Computed values

hexagonal Ga2Sr (P6/mmm, No. 191) by DFT (r2SCAN) => electronic density of states near the Fermi level (within about 0.2 eV) 0.397 states/eV per atom, average electron speed at the Fermi level 5.675 10⁵ m/s, intraband plasma frequency ω_p (isotropic average) 3.903 eV, Drude ħω_p (ab-plane component) 4.372 eV, Drude plasma energy ħω_p along the c axis 2.731 eV, ρ_0λ averaged over transport directions 20.96 10⁻¹⁶ Ω m²
tetragonal SnGaZn2Sr (I4mm, No. 107) by DFT (r2SCAN) => atomic volume 22.2 Å3/atom
orthorhombic Rb2SiAs2 (Ibam, No. 72) by TASK => calculated band-gap energy 2.28 eV
hafnium disulfide/MoSSe heterobilayer by HSE06 with r2SCAN's spin-orbit shift => calculated energy gap of MoSSe 1.938 eV, calculated energy gap of HfS2 2.007 eV
Mg2In2Se4S (P-3m1), at 300 K by r2SCAN+rVV10 => grain-interior phonon thermal conductivity parallel to a at 100 nm grain size 2.8 W/m·K, κ_L along b in a single 100 nm grain 2.8 W/m·K, lattice thermal conductivity along the c axis within a single 100 nm grain 0.56 W/m·K
tetragonal Ru4MoV5 (P4/mmm, No. 123) by r2SCAN+rVV10 => atomic volume 13.4 Å3/atom
hexagonal Nb3PSe3 (P6_3/m, No. 176) by DFT (r2SCAN) => shear elastic modulus 55.7 GPa, Young's modulus (Y) 137 GPa, Poisson's ratio (μ) 0.23, mass density 6.14 g/cm³, bulk modulus (K) 83.9 GPa, universal anisotropy 0.22
hexagonal La2Zn2GeSn (P-6m2, No. 187) by DFT (PBEsol) => elastic stiffness coefficient c33 95.25 GPa, elastic stiffness coefficient c44 54.08 GPa, intraband plasma frequency ω_p (isotropic average) 3.404 eV, Drude ħω_p (ab-plane component) 3.706 eV, Drude plasma energy ħω_p along the c axis 2.699 eV, ρ_0λ averaged over transport directions 16.78 10⁻¹⁶ Ω m²
monoclinic TiSe2O6 (P2_1/c, No. 14), point defect Ta(Ti), in the growth limit that most favours this defect by r2SCAN with HSE06 band edges (remark: further charges may be stable) => defect formation energy of the +1 charge state for E_F at the valence band edge -2.31 eV
alpha-quartz SiO2 (P3_221, No. 154), C(Si)-F(O) complex by DFT (r2SCAN) => lowest energy found relative to the nearest-neighbour configuration for defects 3.53 Å apart in charge state +1 2.18 eV, lowest energy found relative to the nearest-neighbour configuration for defects 3.62 Å apart in charge state +1 2.09 eV
diopside (MgCaSi2O6) by r2SCANh => electronic part of the relative permittivity (ε_el) 2.78
cubic BaLiCl3 (Pm-3m, No. 221) by hybrid DFT (HSE06) => calculated minimum direct energy gap 5.64 eV, calculated electronic band gap E_g with SOC included 5.53 eV
hexagonal AlNb2TiB8 (P6/mmm, No. 191) by DFT (r2SCAN) => Ti 3d orbital occupancy per atom 2.9, occupied Ti 3d band centre relative to E_F -3.63 eV, Nb 4d orbital occupancy per atom 4.1, occupied Nb 4d band centre relative to E_F -4.19 eV, Al 3p orbital occupancy per atom 1.4, occupied Al 3p band centre relative to E_F -8.78 eV
monoclinic Pb5S2I6 (C2/m, No. 12) by vdW-DF3-opt2 => atomic volume 35.6 Å3/atom [measured: volume 35.26 Å³/atom (diffraction)]
triclinic Pt2PdTeS4Se (P1, No. 1) by rVV10 => lowest zone-center optical phonon frequency (negative if imaginary) 98.60 1/cm
LaMgPH2 (P4mm) by DFT (r2SCAN) => calculated band-gap energy 1.34 eV
AmIrIn (P-62m) by DFT (r2SCAN) => distance between the nearest iridium and indium atoms 2.78 Å, distance between the nearest americium and iridium atoms 3.05 Å
rhombohedral WNb2Te4Se2 (R3m, No. 160) by r2SCAN+rVV10 => mass density 7.65 g/cm³
ZrSi2C3 (Imm2), -1.5% uniaxial strain along [010] by PET-OMAD-S (machine-learned potential) => lowest zone-center optical phonon frequency (negative if imaginary) 175.0 1/cm
cubic Rh2MnY (Fm-3m, No. 225) by DFT (r2SCAN) => Y 4d partial density of states at the Fermi level per eV per Y atom 0.36, Mn 3d partial density of states at the Fermi level per eV per Mn atom 0.19, Rh 4d partial density of states at the Fermi level per eV per Rh atom 0.33
trigonal Ga2Au2ScY (P-3m1, No. 164) by DFT (r2SCAN) => zz component of the Ga electric-field-gradient tensor in its principal axis system 10.7 ×10²¹ V/m², EFG asymmetry parameter η at the Ga site 0.00, magnitude of the Ga quadrupole coupling constant 44.1 MHz, frequency of the uppermost Ga NQR line 22.0 MHz
monoclinic RhHg2AgF8 (P2/m, No. 10) by r2SCAN+rVV10 shifted to the HSE06 gap => calculated E_onset − E_g 0.32 eV, direct optical absorption onset E_onset at 10 μm⁻¹ 4.09 eV, α at 589 nm (direct transitions only) 0.00 per μm, ideal solar conversion efficiency of a 0.5 micron thick PV cell without phonon-assisted absorption 12.2 %
monoclinic MgH4O2Br2 (C2/m, No. 12) by SevenNet-l3i5 (machine-learned potential) => atomic volume 16.3 Å3/atom
orthorhombic AgCaAs (Pnma, No. 62) by DFT (r2SCAN) => phonon band centre 132 1/cm, Debye temperature θ_D from the average phonon frequency 254 K, maximum phonon gap 0 1/cm, energy of zero-point lattice vibrations 24.6 meV per atom, c_v at 298 K 0.323 J g⁻¹ K⁻¹ [measured: AgCaAs (P-62m): Debye temperature 278 K (single crystal, calorimetric, low-temperature Cp/T fit with T^3 and T^5 terms)]
rhombohedral HgSnSe2 (R3m, No. 160), 2D sheet, thickness of 2 layers by hybrid DFT (HSE06) (remark: doubtful) => E_vac − E_VBM 4.43 eV
Ba3In9Sn2 (Immm) by DFT (r2SCAN) => Ba 5p orbital occupancy per atom 5.9, occupied Ba 5p band centre relative to E_F -14.06 eV, In 5s orbital occupancy per atom 1.3, occupied In 5s band centre relative to E_F -5.34 eV, In 5p orbital occupancy per atom 2.2, occupied In 5p band centre relative to E_F -2.80 eV
monoclinic CoRaPoO6 (C2, No. 5) by r2SCAN+U => energy above the hull (EAH) 30 meV per atom, mass density 6.90 g/cm³, ΔH_f (incl. SOC) -1.344 eV/atom
trigonal SnNpTlCl6 (P-31c, No. 163) by r2SCAN+rVV10 => energy above the hull (EAH) 92 meV per atom, cohesion energy 3.79 eV/atom, mass density 4.32 g/cm³, ΔH_f (incl. SOC) -1.668 eV/atom
C12H9ClN2O4 (P-1) by r2SCAN+rVV10 => energy above the hull (EAH) 531 meV per atom, cohesion energy 4.89 eV/atom, mass density 1.68 g/cm³
hexagonal ZnTe (P6_3mc, No. 186) by r2SCAN+rVV10 => formation energy per atom -0.53 eV/atom [measured: ZnTe (cubic, F-43m): formation enthalpy -120 kJ/mol, or -0.622 eV/atom]
orthorhombic Ga6Ni5Mn (Immm, No. 71), biaxially strained by -2% in the (001) plane by hybrid DFT (HSE06) (remark: not the ground state; doubtful: it relaxed to a cell whose proportions differ from the given one's by over 8%) => magnetic moment 0.37 μB/atom
cubic NiCu3Se4 (P-43m, No. 215) by DFT (r2SCAN) => magnetic moment 0.00 μB/atom